Simulation summary

Calculations on Au4In3 (space group I4/mmm, tetragonal) with r2SCAN yield an energy above hull (E_hull) of 65 meV/atom, a cohesive energy per atom of 3.16 eV atom⁻¹, a density of states at the Fermi level of 0.27 per eV per atom, a γ_band of 4.41 mJ/(mol K²), a calculated density of 13.22 g/cm3 and a ΔHf (incl. SOC) of -0.174 eV atom⁻¹.
With r2SCAN, we obtain for Sc3ZrAl4 (space group Pmma, orthorhombic) an energy above hull (E_hull) of 33 meV/atom, a cohesive energy per atom of 4.48 eV atom⁻¹, a density of states at the Fermi level of 0.56 per eV per atom, a γ_band of 10.64 mJ/(mol K²) and a calculated density of 3.60 g/cm3.
Calculations on La6Ag2CN (space group P21/c) with r2SCAN yield an energy above hull (E_hull) of 19 meV/atom, a cohesive energy per atom of 4.65 eV atom⁻¹, a density of states at the Fermi level of 0.84 per eV per atom, a γ_band of 19.8 mJ/(mol K²) and a calculated density of 6.67 g/cm3.
With r²SCAN, quasi-harmonic to first order, at constant pressure, with the electrons' part, if any, we obtain for Nb3Sb (space group Pm-3n) a r2SCAN isobaric heat capacity at 300 K of 96.4 J/(mol K). As measured, Nb0.75Sb0.25 (alloy, Pm-3n) has a heat capacity of 24.45 J/(mol K) (300 K, heat-pulse calorimetry).
Calculations on WCrMn (space group Imma, orthorhombic) with r2SCAN yield an energy above hull (E_hull) of 201 meV/atom, a cohesive energy per atom of 4.69 eV atom⁻¹, a density of states at the Fermi level of 0.98 per eV per atom, a γ_band of 6.93 mJ/(mol K²), a calculated density of 12.51 g/cm3 and a ΔHf (incl. SOC) of 0.204 eV atom⁻¹.
With r2SCAN, we obtain for GdPS4 (space group I41/acd) a constant-volume heat capacity at 50 K of 36.6 J/(mol K), a constant-volume heat capacity at 100 K of 75.0 J/(mol K), a constant-volume heat capacity at 200 K of 112.8 J/(mol K), a constant-volume heat capacity at 298 K of 129.0 J/(mol K), a constant-volume heat capacity at 600 K of 143.4 J/(mol K) and a constant-volume heat capacity at 1000 K of 147.6 J/(mol K).
With r2SCAN, we obtain for SrPt3Ga2 (space group P6/mmm) an energy above hull (E_hull) of 0.0 meV/atom, a cohesive energy per atom of 5.03 eV atom⁻¹, a density of states at the Fermi level of 0.21 per eV per atom, a γ_band of 2.94 mJ/(mol K²), a calculated density of 12.24 g/cm3 and a ΔHf (incl. SOC) of -0.915 eV atom⁻¹.
With r²SCAN+DMFT at 600 K with a fixed double counting, we obtain for V3Mn3Ga2 (space group Pn-3m, cubic) (double counting: fixed, bands: r2scan, kelvin: 600) a magnetic-ion contribution to the states at the poorer edge of the DMFT gap (0 if there is no gap or a wide band sets it) of 0.00 % and an electronic heat capacity coefficient by DMFT of 54.4 mJ/(mol K²).